Simulation summary

We ran r2SCAN+rVV10 with HSE06 band edges on rhombohedral GaGeTe(0001) on top of orthorhombic SrGd2O4(001) (remark: 4f levels left out) and found that its valence band step from SrGd2O4 to GaGeTe is 1.63 eV and its conduction band step from SrGd2O4 to GaGeTe is -2.65 eV.

When Cs2UO2Br4 (space group No. 14) is calculated with r2SCAN + spin-orbit coupling (remark: The holes are so heavy that they may hop rather than move in bands, which the calculation assumes), the intrinsic thermopower at 900 K with a scattering rate proportional to the density of states is 1117 μV/K.

When L21 Ru2MnGa is calculated with r²SCAN, the average vibrational frequency of the ruthenium atoms is 179 cm-1, the average vibrational frequency of the manganese atoms is 236 cm-1 and the average vibrational frequency of the gallium atoms is 199 cm-1.

We ran r²SCAN on B-type AlP3O9 (space group No. 14) (for T = 600 K) and found that its grain-interior phonon thermal conductivity parallel to a at 100 nm grain size is 1.6 W/m·K, its κL ∥ b (within one 100 nm grain) is 1.5 W/m·K and its grain-interior phonon thermal conductivity parallel to c at 100 nm grain size is 2.0 W/m·K.

We ran r²SCAN on a-In0.84Si0.16Ox (remark: a learned potential made the glass) and found that its low-frequency dielectric constant is 14.569.

When CaNi8Zn4(100) surface (space group No. 139) is calculated with r²SCAN, the Ead (intact N2, r2SCAN) is -0.57 eV.

When Ta3Ir4Al (space group No. 123) is calculated with r2SCAN, at 300 K with vibrations, the phonon-corrected volume V at room temperature from the r2SCAN meta-GGA is 15.34 Å^3/atom.

When MnSbO (space group No. 129) is calculated with r2SCAN+rVV10, the shear modulus G is 26.6 GPa, the Young's modulus is 70.2 GPa, the Poisson's ratio is 0.32, the ρ is 5.50 g/cm3, the bulk modulus is 44.2 GPa and the elastic anisotropy index Aᵁ is 5.6.

We ran r²SCAN on PrZnGa (space group No. 194) and found that its elastic stiffness C11 is 159 GPa, its elastic stiffness C12 is 35.0 GPa, its elastic stiffness C13 is 45.6 GPa, its elastic stiffness C33 is 88.3 GPa and its elastic stiffness C44 is 60.5 GPa.

When MgZnSe2 (space group No. 166) is calculated with PBEsol, the lowest q = 0 optical phonon frequency ν_opt (minus sign if imaginary) is 56.35 cm-1.

We ran r²SCAN on Pr2MoC2 (space group No. 136) and found that its ρλ along the worst axis is 79.6 ×10⁻¹⁶ Ω m².

We ran PET-OMat-S (machine-learned potential) on HfTaO4 (space group No. 109) and found that its bulk modulus B0 is 227 GPa.

We ran PBE0 on NdScO3 (space group No. 62) (remark: without LO-TO splitting) and found that its top zone-centre optical mode is 675 cm-1. Measurements on it find a highest zone-centre phonon of 667 cm⁻¹ (295 K, polarized Raman).

We ran r2SCAN+U on NiIr2O6 (space group P42/mnm) and found that its nearest-neighbour bond length d(Ir–O) is 1.92 Å and its nearest-neighbour bond length d(Ni–O) is 1.97 Å.

We ran HSE06 + spin-orbit coupling on n-type carriers in Ba2CaSnSe4 (space group No. 10) and found that its thermopower at 600 K for a doping level of 1e+18 cm⁻³ is -603 μV/K, its thermopower at 600 K for a doping level of 1e+19 cm⁻³ is -406 μV/K, its thermopower at 600 K for a doping level of 1e+20 cm⁻³ is -218 μV/K and its thermopower at 600 K for a doping level of 1e+21 cm⁻³ is -76 μV/K.

We ran r²SCAN on alpha-Ta3Ge and found that its E_f is -0.31 eV per atom.

When Ba3Mn2ScO9 (space group No. 164) is calculated with r2SCAN+U, the calculated band gap Eg of the nonmetallic spin channel is 1.73 eV.

When DySF (space group No. 129) is calculated with r2SCAN+rVV10 with independent particles and HSE06's gap, at long wavelengths, the static birefringence Δn (IPA) is 0.188 and the independent-particle refractive index in the long-wavelength limit is 2.32.

When Cu2HfSeS2 (space group No. 12) is calculated with r²SCAN, the electron DOS effective mass is 1.1 m_0, the effective density of states for electrons at room temperature is 3e+19 cm^-3, the energy distance from the lowest conduction band to the next is 0.61 eV, the hole mass is 0.87 m_0, the effective hole mass for density of states calculations is 1.3 m_0 and the effective density of states in the valence band at room temperature is 3.7e+19 cm^-3.

When Cu3As (space group No. 221) is calculated with r²SCAN, the λ_dip (reflectance) is 550 nm and the reflectance at the dip minimum is 42 %.

We ran HSE06 on Cs2CeCl6(0001) surface (space group No. 164) (outermost layer Cs, subsurface 3 Cl, from the bulk band edges) and found that its VBM depth below vacuum is 7.78 eV.

We ran HSE06 + spin-orbit coupling on mobile holes (h⁺) in GaAlTe3 (space group No. 9) and found that its thermopower at 600 K for a doping level of 1e+18 cm⁻³ is 536 μV/K, its thermopower at 600 K for a doping level of 1e+19 cm⁻³ is 342 μV/K, its thermopower at 600 K for a doping level of 1e+20 cm⁻³ is 175 μV/K and its thermopower at 600 K for a doping level of 1e+21 cm⁻³ is 69 μV/K.

When BiGaCrO6 (space group No. 102) is calculated with r2SCAN shifted to the HSE06 gap, the RI at 589 nm (polarization ⊥ c) is 2.59 and the n (E ∥ c, λ = 589 nm) is 2.70.

When CePuAs2 (space group P4/mmm) is calculated with r2SCAN+rVV10, the modulus of the Ce atomic spin moment with SO coupling is 0.84 μ_B and the modulus of the Pu atomic spin moment with SO coupling is 4.63 μ_B.